First-principles data

With DFT (r2SCAN), we obtain for AsPtSbSr (Cm, monoclinic) (remark: doubtful: it includes the strain energy of another functional's geometry) a formation energy of -0.86 eV per atom.

With DFT (r2SCAN), we obtain for O3PbZr (Amm2, orthorhombic) a formation energy of -2.76 eV per atom.

With DFT (r2SCAN), we obtain for BaNSn (P42/mmc, tetragonal) a formation energy of -0.28 eV per atom.

With DFT (r2SCAN), we obtain for MgAu3In (Cm) a formation energy of -0.35 eV per atom.

With DFT (PBE), we obtain for B33 ZrNi (Cmcm) a formation energy of -0.48 eV per atom. In experiments on it, the formation enthalpy is -101 kJ/mol, or -0.5234 eV/atom (298 K, direct synthesis calorimetry).

Calculations on Ba4O7SW2 (C2/m, monoclinic) with DFT (PBEsol) yield a formation energy of -2.29 eV per atom.

With r2SCAN+rVV10, we obtain for Ti3NO2 (P-3m1) a formation energy of -2.47 eV per atom.

Calculations on AuCdSb (F-43m, cubic) with DFT (r2SCAN) yield a formation energy of -0.13 eV per atom.